DFT results

formula & space group & system & method & volume per atom [Å³ per atom] & lab value \\
\hline
FrAg$_{3}$F$_{6}$ & P1, #1 & - & r2SCAN meta-GGA & 17.4 & - \\
LaRu$_{2}$Zn$_{2}$C & P4/mmm, #123 & - & r2SCAN meta-GGA & 15.8 & - \\
TaNi$_{9}$In$_{2}$ & P4/mmm, #123 & - & r2SCAN meta-GGA & 12.4 & - \\
LaY$_{7}$O$_{12}$ & C2/c, #15 & - & r2SCAN meta-GGA & 15.3 & - \\
Sn3As4 & P-43m & - & r2SCAN+rVV10 & 27.5 & - \\
Pt0.75Pd0.25Ge & Pnma & random alloy & r2SCAN meta-GGA & 16.4 & - \\
Co$_{3}$RuB$_{4}$ & Pm, #6 & - & r2SCAN meta-GGA & 8.2 & - \\
SrAgGe$_{2}$O$_{6}$ & C2/c, #15 & - & r2SCAN meta-GGA & 15.3 & - \\
baddeleyite-type NbNO & P21/c & +1.5% biaxial strain in the (010) plane & r2SCAN meta-GGA & 10.9 & unstrained NbNO (P21/c): volume = 10.65 Å³/atom (diffraction) \\
Ra2S6U & P42/nmc, no. 137 & - & r2SCAN+rVV10 & 27.1 & - \\
Zr$_{2}$V$_{2}$PtSe$_{10}$ & P3m1, #156 & - & r2SCAN+rVV10 & 22.8 & - \\
Cr3Si-type Mo$_{3}$Sn & - & - & SOGGA & 16.1 & - \\
MgPb$_{3}$SnTe$_{5}$ & R3m, #160 & - & GGA-PBEsol & 31.4 & - \\
BiFe$_{2}$SnO$_{6}$ & P1, #1 & - & r2SCAN+U & 12.3 & - \\
Zr2N2Se & P-3m1 & - & HSE06 hybrid DFT & 15.2 & - \\
C$_{2}$H$_{3}$P & Cmc2$_{1}$, #36 & - & vdW-DF-C09 & 12.3 & - \\